First-principles data

- Ba2ZnWO6 (barium zinc tungsten oxide) in Fm-3m: r2SCAN+U mean atomic volume 13.4 Å^3/atom; vs experimental value: volume 13.37 Å³/atom (diffraction)
- (0 1 1) Al2 Ca1 N6 Si2 Sr1 surface in P1: DFT-r2SCAN surface energy γ 1.78 J m-2
- Br1 Ca1 S2 Sb1 in C2/m: r2SCAN+rVV10 shifted to the HSE06 gap calculated E_onset − Eg 0.39 eV, photon energy at which the direct absorption coefficient reaches 10 μm⁻¹ 3.30 eV, coefficient of direct absorption for 589 nm light 0.00 per μm, maximum theoretical PV efficiency for a 0.5-micrometer-thick absorber (direct absorption only) 9.1 %
- KBa2AgBr6 (potassium barium silver bromide) in R3: DFT-PBEsol mean atomic volume 36.7 Å^3/atom
- Mg2Ru12P7 (magnesium ruthenium phosphide) in P-6: DFT-r2SCAN number of 4d electrons per ruthenium atom in filled states 7.3, normalized first moment of the occupied Ru 4d projected density of states about EF -2.90 eV, number of 3p electrons per phosphorus atom in filled states 3.4, normalized first moment of the occupied P 3p projected density of states about EF -5.56 eV
- Ac3NiGa2O9 (actinium nickel gallium oxide) in P-3m1: r2SCAN+U mean atomic volume 12.2 Å^3/atom
- Sc3CuZn3Si2 (scandium copper zinc silicide) in P-62m: PET-MAD-S 1.6 (machine-learned potential) K0 91 GPa
- Ca4AsPO in I4mm, O vacancy: r2SCAN with HSE06 band edges (remark: further charges may be stable) ZPL position for hole capture by a center of charge 0 1.42 eV, reorganization energy for hole capture by the q = 0 defect 0.34 eV, mean phonon energy of the q → q + 1 hole-capture transition with q = 0 39 meV, lower bound on the Huang–Rhys factor S for hole capture in charge state 0 8.7, classical barrier height Eb for nonradiative h⁺ capture at q = 0 0.86 eV, vertical emission energy for radiative hole capture by the 0 state 1.08 eV